First-principles data

trigonal TiRu₃Be₈ (P3m1) by DFT (r2SCAN) => theoretical band gap 0.00 eV
Zr6FeSb2 (P-62m), (0001) surface, ending in Zr3Fe over Zr3Sb2 by DFT (r2SCAN) => work function 3.23 eV
YIn₀.₇₅Sc₀.₂₅O₃/SrTiO₃ heterojunction, strained to Sr₀.₅Pb₀.₅TiO₃ (001) by a dielectric-dependent hybrid+SOC (remark: this method failed a lab check: barrier for electrons) => electron barrier from the first layer into the second -1.91 eV
rhombohedral iridium(III) fluoride (R3̄c), F vacancy, at the allowed chemical potentials that minimize its formation energy by r²SCAN with HSE06 band edges (remark: further charges may be stable) => formation energy with Fermi level in mid gap 1.91 eV
monoclinic Ba₂AsF₇ (C2/c) by DFT (r2SCAN) => gap slope with pressure 113 meV/GPa, theoretical gap slope with log volume -2.03 eV, theoretical least direct gap slope with log volume -1.76 eV, hydrostatic bulk modulus 17.9 GPa
Fm-3m LaTe(100) on F-43m CdS(110) by r²SCAN+rVV10 with HSE06 band edges (remark: this method failed a lab check: a barrier's change between two metals on one substrate) => electron barrier -0.119 eV, hole barrier 2.23 eV
monoclinic K₂YPaS₄ (P2/m) by r²SCAN+rVV10 => formation energy -1.95 eV per atom
Li3Er2BiS6 (C2/m) by DFT (r2SCAN) => mean electron effective mass 0.62 electron masses
CoNiAl2 (P4/mmm) by DFT (r2SCAN) => unscreened plasma energy of free electrons 6.12 eV, least unscreened plasma energy over polarisations 5.57 eV, sunlight absorbed by an opaque piece 44 %, daylight through a 10 nm film 43 %, mean interband ε2 from 800 to 2500 nm 11
orthorhombic Ga₃Al₂P₃S₃ (Pmm2), N-for-S substitution, Wyckoff site 2h, x = 0.5, y = 0.34, z = 0.73 by r²SCAN with HSE06 band edges (remark: further charges may be stable) => emission width at 300 K (electron capture at charge 0) 0.47 eV
tetragonal Hf₃FeIr₂ (P4/mmm) by optB88-vdW => net magnetic moment 0.13 μB per atom
tetragonal MgCdSe₂ (P4/mmm) by BEEF-vdW => lowest optical phonon at the zone centre (negative if imaginary) 53.10 cm⁻¹
triclinic Mg₂Ga₇Al₂ (P1̄) by DFT (r2SCAN) => interband ε2 (0.5 eV) 156, interband ε2 (0.75 eV) 105, interband ε2 (1 eV) 87, interband ε2 (1.25 eV) 72, interband ε2 (1.5 eV) 53, interband ε2 (2 eV) 36
tetragonal Ti₂Rh₂CoCuAl₂ (P4̄m2) by DFT (r2SCAN) => density of states within about 0.2 eV of the Fermi level 0.530 states/eV per atom, spin polarisation near the Fermi level 33.65 %, shear modulus (Hill average) 81.55 GPa, Young's modulus (Hill average) 213.0 GPa, elastic constant C11 310.6 GPa, elastic constant C12 91.32 GPa
Ca4U2O9 (P-3c1) by r²SCAN+U => energy above hull 35 meV/atom, density 5.78 g/cm³
orthorhombic C₂H₆N₄O₄PRb (Fdd2) by r²SCAN+rVV10 and r²SCAN => electron Frohlich coupling 12.3, mean longitudinal polar phonon 52 meV
orthorhombic CuIrSiS₄ (Imma), 300 K by DFT (r2SCAN) => lattice thermal conductivity 17 W/(m K), isotopically pure lattice thermal conductivity 17 W/(m K), lattice thermal conductivity in 100 nm grains 6.9 W/(m K), lattice thermal diffusivity 8.1 mm²/s, isochoric heat capacity 2.13 MJ/(m³ K), heat capacity weighted anharmonic linewidth percent of frequency 1.1
monoclinic Sr₂YZrO₆ (P2₁/c) by DFT (r2SCAN) => elastic constant (C44) 61.1 GPa, elastic constant (C55) 52.0 GPa, elastic constant (C66) 63.7 GPa, elastic constant (C15) -0.8 GPa, elastic constant (C25) 7.3 GPa, elastic constant (C35) -6.9 GPa
triclinic Mg₃BeCd₂Se₆ (P1) by DFT (r2SCAN) => hole mass (harmonic mean over directions) 0.468 m_e, energy of mixing from Be2CdSe3 and Mg2CdSe3 in the Cc structure 14.00 meV/atom
monoclinic Rb₃KZn₂Pb₂ (Pm) by r²SCAN shifted to the HSE06 gap => theoretical onset above band gap 0.36 eV, onset of direct absorption at 10 per μm 1.48 eV, direct absorption at 589 nm 68 per μm, efficiency of an ideal solar cell 0.5 μm thick by direct absorption 10.7 %
rhombohedral BaIr (R3̄m) by BEEF-vdW => theoretical band gap 0.00 eV
monoclinic Y₂MgTe₄ (C2/m), valence-band holes by HSE06+SOC => Seebeck coefficient at 900 K (doping 1e+18 per cm³) 610 μV/K, Seebeck coefficient at 900 K (doping 1e+19 per cm³) 416 μV/K, Seebeck coefficient at 900 K (doping 1e+20 per cm³) 231 μV/K, Seebeck coefficient at 900 K (doping 1e+21 per cm³) 81 μV/K
single-layer InSe supported on Ru(101̄0) by r²SCAN+rVV10 (remark: the sheet didn't stay whole) => unrelaxed work of separation 3.87 J/m², spacing 1.84 Å, work function of the contact 4.86 eV, change of vacuum level on adding the sheet 0.350 eV
cubic Na₂Se(110)/monoclinic Ba₃As₁₄(001) junction by r²SCAN+rVV10 => work of separation 0.25 J/m², shortest distance across 2.71 Å, interface dipole -0.87 eV
monoclinic Li₂MnO₃ by hybrid DFT (HSE06) => sizes of the largest moments within atomic spheres (Mn) 2.63 μB [lab value: ordered moment = 2.345 μB (for Mn, 6 K, neutron powder diffraction)]
monoclinic KCeCl₅ (C2/c) by r²SCAN+rVV10 => distance to the next conduction band 0.00 eV, hole mass 6.2 m_e, hole density of states mass 8.4 m_e, effective density of valence states at 300 K 6.1e+20 per cm³, distance to the next valence band 0.01 eV
tetragonal ZnGa₂GeN₄ (I4̄2m) by TASK => theoretical excess of the least direct gap over the band gap in TASK 0.00 eV
KTlO (C2/m) by DFT (r2SCAN) => mean electron effective mass 0.43 electron masses
tetragonal RbKCaCl₄ (I4mm) by r²SCAN+rVV10 => electron density of states mass 0.47 m_e, effective density of conduction states at 300 K 8e+18 per cm³, distance to the next conduction band 0.35 eV, hole mass 3.9 m_e, hole density of states mass 5.8 m_e, effective density of valence states at 300 K 3.5e+20 per cm³
tetragonal ZrNb₄TaGe₄ (P4/m) by SevenNet-l3i5 (machine-learned potential) => elastic constant C44 78.06 GPa, highest zone-centre vibration of the computed cell 258.4 cm⁻¹, energy of mixing from Zr5TaGe4 and Nb5TaGe4 in the P4/m structure 17.58 meV/atom, Poisson's ratio (Hill average) 0.313, longitudinal speed of sound in a polycrystal 5.242 km/s, transverse speed of sound in a polycrystal 2.736 km/s
α-lanthanum carbide by DFT (r2SCAN) => daylight through a 10 nm film 89 %, width of hyperbolic range 0.05 eV, mean interband ε2 from 800 to 2500 nm 2.9
hexagonal SrCuSb (P6₃/mmc) by r²SCAN+rVV10 => quadrupole coupling size (Cu) 44.5 MHz, highest NQR line (Cu) 22.3 MHz, field gradient Vzz (Sb) -6.13 ×10²¹ V/m², field gradient's asymmetry (Sb) 0.00, quadrupole coupling size (Sb) 80.4 MHz, highest NQR line (Sb) 24.1 MHz